{"formula": "ScLiGeS3", "sg": "P21/m", "xc": "r2SCAN+rVV10", "energy above the ground-state hull [meV atom⁻¹]": 37, "cohesion energy [eV per atom]": 4.61, "mass density [g/cm³]": 3.12}
{"formula": "CrCaO3", "sg": "P-1", "xc": "r2SCAN+U", "effective density of states in the valence band at 300 K [per cm³]": 2.1e+20, "E(VB) − E(VB−1) in the spin channel of the valence-band maximum [eV]": 0.14, "splitting between the highest spin-up and highest spin-down valence states [eV]": 1.38}
{"formula": "ScRhF6", "sg": "R-3", "xc": "r²SCAN", "frequency of the strongest IR mode [cm⁻¹]": 507, "intensity of the strongest IR band [km/mol]": 1594, "total intensity of the IR-active modes [km/mol]": 3608, "highest polar longitudinal optical phonon frequency [cm⁻¹]": 669}
{"formula": "Al2Th3C2", "sg": "I4/mmm", "xc": "r²SCAN", "hyperbolic window width [eV]": 0.00, "mean imaginary part of the interband dielectric function from 800 to 2500 nm": 29}
{"formula": "Pnma Pt2Ge3(100) on P63/mmc Ta2GaC(0001)", "xc": "r2SCAN+rVV10", "work of separation W_sep [J m⁻²]": 4.16, "minimum atom–atom distance between film and substrate [Å]": 2.57, "contact potential difference Φ(Pt2Ge3) − Φ(Ta2GaC) [eV]": -0.450}
{"formula": "Au2HfMg", "sg": "P4/mmm", "xc": "r²SCAN", "N_5d(E_F) of Hf in states/(eV·Hf atom)": 1.00, "N_5d(E_F) of Au in states/(eV·Au atom)": 0.098}
{"formula": "Tb3ONSe2", "sg": "C2/m", "case": "vacancy on the Se sublattice, Wyckoff 4i, at 0.37 0 0.53 in direct coordinates", "xc": "DD-RSH-CAM", "remark": "further charges may be stable; 4f levels left out", "(2+/+) double donor level above the valence band [eV]": 2.01, "(2+/+) double donor level below the conduction band [eV]": 1.27, "(+/0) donor level above the valence band [eV]": 2.68, "donor ionization energy (+/0) [eV]": 0.60}
{"formula": "NiMnCo2B2", "sg": "Fmm2", "case": "strained +2.25% in shear between [001] and [100]", "xc": "PBEsol+DMFT", "largest screened d-shell local moment in the paramagnetic phase [Bohr magnetons]": 2.612, "largest instantaneous d-shell moment m_inst [Bohr magnetons]": 3.019}
{"formula": "Al2CS", "sg": "P-4m2", "xc": "HSE06 + spin-orbit coupling", "undoped a-axis Seebeck coefficient at 600 K [μV/K]": -624, "undoped a-axis Seebeck coefficient at 900 K [μV/K]": -360, "S_c (undoped, 600 K) [μV/K]": -383, "S_c (undoped, 900 K) [μV/K]": -312}
{"formula": "Na5AuSe12", "sg": "P21", "xc": "r2SCAN+rVV10", "mean Bader atomic volume of sodium [Å3]": 10.2, "mean Bader atomic volume of gold [Å3]": 22.8, "mean Bader atomic volume of selenium [Å3]": 32.8}
{"formula": "BeMgSe2", "sg": "I-42d", "xc": "r²SCAN", "shear modulus G [GPa]": 30, "modulus of elasticity in tension [GPa]": 78}
{"formula": "ZnCdSeS", "sg": "R3m", "xc": "HSE06", "calculated bandgap energy [eV]": 1.6, "experimental value": "Cd0.5Zn0.5S0.5Se0.5 (wurtzite, P63mc): band gap 2.43 eV (film, 300 K, optical transmission)"}